First-principles data

In1 N1 Ti3 (#221) by r²SCAN => bulk modulus 154 GPa
Al1 B2 N3 (#119) by PET-MAD-S 1.6 (machine-learned potential) => bulk modulus 297 GPa
karrooite (MgTi₂O₅) by r²SCAN => bulk modulus 178 GPa; vs experiment: bulk modulus = 158 GPa (karrooite (pseudobrookite type), disordered cations, K' fixed at 4, high-pressure X-ray diffraction)
Li2AuGa (F-43m) by GGA-PBEsol => bulk modulus 70 GPa
Al1 Be2 C1 N1 (#62) by r²SCAN => bulk modulus 192 GPa
ordered Mg₀.₅Zn₀.₅Se (#156), -1.5% (0001) biaxial strain by GGA-PBEsol => bulk modulus 60 GPa
Au1 Cu1 In1 Li1 (#216) by PET-OMat-S (machine-learned potential) => bulk modulus 80 GPa
Al2PAs (I-42d) by DFT-LDA => bulk modulus 83 GPa
CoGe (Pm-3m) by MACE-MPA-0 (machine-learned potential) => bulk modulus 183 GPa
ZrCO4 (I41/amd) by DFT-LDA => bulk modulus 238 GPa
Al2 B6 Li1 (#191) by GGA-PBE => bulk modulus 147 GPa
KI (Pm-3m) by r2SCAN+rVV10 => bulk modulus 17 GPa; vs experiment: bulk modulus = 24.2 GPa (8-coordinate, high-pressure phase)
rock-salt SrTe (#225) by GGA-PBEsol => bulk modulus 36 GPa; vs experiment: bulk modulus = 40 GPa
Ta1 W7 (#229) by MACE-MPA-0 (machine-learned potential) => bulk modulus 356 GPa
Gd2Ni3B6 (Cmmm) by r²SCAN => bulk modulus 192 GPa
Mo1 P3 S2 (#166) by r2SCAN+rVV10 => bulk modulus 42 GPa
InGa3P4 (P-4m2) by GGA-PBEsol => bulk modulus 80 GPa
H3 I1 Li4 (#221) by PET-OMAD-S (machine-learned potential) => bulk modulus 31 GPa
CaIn3P3 (P3m1) by r²SCAN => bulk modulus 61 GPa
NaTaKr2Cl6 (Fm-3m) by r2SCAN+rVV10 => bulk modulus 16 GPa
rutile GeO₂ (#136), +3% (001) biaxial strain by GGA-PBEsol => bulk modulus 169 GPa; vs experiment: unstrained GeO2 (P42/mnm): bulk modulus = 259 GPa (single crystal, ultrasonics)
zinc-blende ZnS, -2% (001) biaxial strain by GGA-PBEsol => bulk modulus 86 GPa; vs experiment: unstrained ZnS (zincblende, F-43m): bulk modulus = 76.9 GPa (experimental value quoted from literature)
Al1 Co2 Sc1 (#225) by r²SCAN => bulk modulus 162 GPa
Al3 As2 N1 (#119) by PET-OMAD-S (machine-learned potential) => bulk modulus 91 GPa